Calculated properties

| formula | symmetry | case | theory | calculated band gap [eV] | experimental value |
|---|---|---|---|---|---|
| Cs3AcV2O8 | P-3m1 | - | DFT-r2SCAN | 3.99 | - |
| HfZrN₃ (hafnium zirconium nitride) | Pbam, orthorhombic | - | DFT-HSE06 | 2.35 | - |
| KZn₂(BO₃)Br₂ | R32, rhombohedral | - | DFT-HSE06 | 5.41 | optical gap 6.01 eV (UV absorption edge) |
| CsRbO (cesium rubidium oxide) | Pnma, orthorhombic | - | DFT-HSE06 | 1.68 | - |
| Sn₂CdO₃ (tin cadmium oxide) | Cmm2, orthorhombic | - | optB86b-vdW | 0.00 | - |
| antifluorite Na₂S | Fm3̄m, cubic | - | DFT-PBEsol | 2.42 | - |
| AlSb (aluminum antimonide) | - | -3% uniaxial deformation along [110] | PBE+D3 | 0.93 | unstrained AlSb (F-43m): band gap 1.6 eV |
| TlSbS₂ | Cm, monoclinic | - | DFT-HSE06 | 0.89 | TlSbS2 (P-1): band gap 1.56 eV (300 K, indirect, reflectivity) |
| Hf₃Mo₂Ga₃H (hafnium molybdenum gallium hydride) | P6₃/mcm, hexagonal | - | DFT-r2SCAN | 0.00 | - |
| ZnBeP₂Se₆ | R3, rhombohedral | - | DFT-HSE06 | 2.49 | - |
| PF₃ | Pnma, orthorhombic | - | r²SCAN+D4 | 6.19 | - |
| Nb2CSe2 | R-3m | - | r²SCAN+D4 | 0.00 | - |
| KClF6 | R-3m | - | DFT-HSE06 | 4.39 | - |
| intermetallic RuCu₄Al₇ | R3̄m, rhombohedral | - | DFT-r2SCAN | 0.00 | - |
| Pt₄Se₃Cl₂ | C2/c, monoclinic | - | DFT-HSE06 | 1.57 | - |
| RaMg(CO3)2 | R-3m | - | DFT-HSE06 | 6.14 | - |
| Zr₂HfCN₂ | I4/mmm, tetragonal | - | DFT (LDA) | 0.00 | - |
| Zn₂AuGaO₄ (zinc gold gallium oxide) | R3m, rhombohedral | - | DFT-r2SCAN | 0.00 | - |
| rhombohedral NaN₃ | - | at 2.5 GPa | DFT (LDA) | 3.65 | - |
| α-quartz SiO₂ | P3₂21, trigonal | (0001) surface plane, 7.3 Å thick film | HSE06@PBE | 5.52 | bulk SiO2 (quartz, P3121): band gap 9.0 eV (approximate) |
| intermetallic LuPdGa | P6̄2m, hexagonal | - | DFT-PBE | 0.00 | - |
| WSSe | R3m, rhombohedral | isolated sheet, 1 layer thick | DFT-PBEsol | 1.85 | WSSe (R3m): optical gap 1.84 eV (film, 1 layer, photoluminescence band centre) |
| Cs₂AgBiCl₆ double perovskite | - | - | DFT-r2SCAN | 2.20 | band gap 2.77 eV (cubic double perovskite, powder, optical absorption) |
| NiPtS₂ (nickel platinum sulfide) | Pmmm, orthorhombic | - | DFT-HSE06 | 1.01 | - |